First-principles data

* TlCdIBr2 (P21/m): r²SCAN+rVV10 shifted to the HSE06 gap refractive index at long wavelengths 2.12, electronic permittivity 4.50, refractive index at 589 nm 2.22, birefringence at long wavelengths 0.060, birefringence at 589 nm 0.072, Abbe number 16
* Bi2Ni2O5 (P-1, No. 2): r²SCAN+U+rVV10 volume 13.9 Å³ per atom
* Ca2Ga2O5 (Ima2, No. 46): r2SCAN meta-GGA percent change of axes for 1 percent of volume (a) 0.34, percent change of axes for 1 percent of volume (b) 0.29, percent change of axes for 1 percent of volume (c) 0.36
* Zr3Au3Cu2 (P-62m, No. 189): r2SCAN meta-GGA lattice constant a 6.905 Å, lattice constant c 3.486 Å, density 11.44 g/cm³, mean distance to the nearest neighbour 2.678 Å, shortest distance between two atoms 2.644 Å
* Cd8S6TeSe (Pm), on the lattice of Hg8S6TeSe: DFT (PBEsol) lowest optical phonon at the zone centre (negative if imaginary) 37.34 cm⁻¹
* Cs2KScSb2 (Ibam, No. 72): r²SCAN+rVV10 energy of formation -0.82 eV per atom
* Zr5Si4 (P41212, No. 92), T = 600 K: r2SCAN meta-GGA median free path (heat carriers) 39 nm, median speed (heat carriers) 3.7 km/s, median lifetime (heat carriers) 10 ps
* TaV3 (Fm-3m): r2SCAN meta-GGA energy of formation 0.05 eV per atom
* inverse spinel MgGa2O4 (Imma): HSE06 hybrid DFT volume 10.1 Å³ per atom
* SrCaTiO4 (I4mm, No. 107): r2SCAN meta-GGA quadrupole coupling size (Ca) 2.83 MHz, highest NQR line (Ca) 0.606 MHz, field gradient Vzz (Ti) 0.41 ×10²¹ V/m², field gradient's asymmetry (Ti) 0.00, quadrupole coupling size (Ti) 2.45 MHz, highest NQR line (Ti) 0.525 MHz
* Ba3V4S13 (C2/c): r²SCAN+rVV10 shifted to the HSE06 gap calculated onset above band gap 0.11 eV, onset of direct absorption at 10 per μm 2.43 eV, direct absorption at 589 nm 6.3 per μm, efficiency of an ideal solar cell 0.5 μm thick by direct absorption 21.5 %
* olivine-type cadmium orthogermanate: HSEsol calculated band gap 2.80 eV [expt.: band gap = 3.15 eV (powder, photoelectrolysis spectra)]
* A-site-ordered perovskite strontium copper titanate, T = 300 K: r2SCAN meta-GGA isochoric heat capacity 3.15 MJ/(m³ K), cubic forces at classical thermal displacements percent of harmonic 15
* amorphous SiO2/HfO2 stack with a layer of boron oxide: r2SCAN meta-GGA (remark: a learned potential made the glass) threshold shift -0.070 V, added thickness 2.22 Å, energy per cation from its crystalline oxide 0.133 eV
* Nb3WCr8 (P3m1): r2SCAN meta-GGA field gradient Vzz (W) -0.38 ×10²¹ V/m², field gradient's asymmetry (W) 0.04
* LaSi2P6 (Cmc21, No. 36), point defect Se_P, 8b position, fractional coordinates 0.21, 0.12, 0.04, optimal growth conditions for forming the defect: r²SCAN with HSE06 band edges formation energy with Fermi level in mid gap 0.87 eV
* KNa2DyCl6 (R3, No. 146): r²SCAN+rVV10 (remark: 4f levels left out) calculated least direct gap 6.04 eV
* Sr3IrO6 (P21/c), (010) surface, ending in O over O and SrO, from the bulk band edges: r2SCAN meta-GGA surface ionization energy 5.19 eV
* Cu3AsS4 (I-42m, No. 121), hole-type charge carriers: HSE06 + SOC Seebeck coefficient at 300 K (doping 1e+18 per cm³) 578 μV/K, Seebeck coefficient at 300 K (doping 1e+19 per cm³) 381 μV/K, Seebeck coefficient at 300 K (doping 1e+20 per cm³) 196 μV/K, Seebeck coefficient at 300 K (doping 1e+21 per cm³) 62 μV/K
* BaB2HfO6 (R-3, No. 148), ε_[11-20] = +1%, uniaxial: MACE-MPA-0+D3(BJ) (machine-learned potential) lowest optical phonon at the zone centre (negative if imaginary) 75.38 cm⁻¹
* K3FeO2 (P41212, No. 92): r2SCAN meta-GGA distance to the next valence band of its spin 0.00 eV
* Ag5(PO4)Se (P4/nmm): r2SCAN meta-GGA rms displacement along one axis at 0 K (Ag) 0.048 Å, rms displacement along one axis at 0 K (P) 0.043 Å, rms displacement along one axis at 0 K (O) 0.060 Å, rms displacement along one axis at 0 K (Se) 0.045 Å
* CsCl-type ScCo, point defect W_Sc, substituted fraction x = 1/16: PET-OMat-S+D3(BJ) (machine-learned potential) substitution energy 0.92 eV
* Tl2PdHgF6 (C2/m, No. 12): DFT (PBEsol) energy of formation -1.48 eV per atom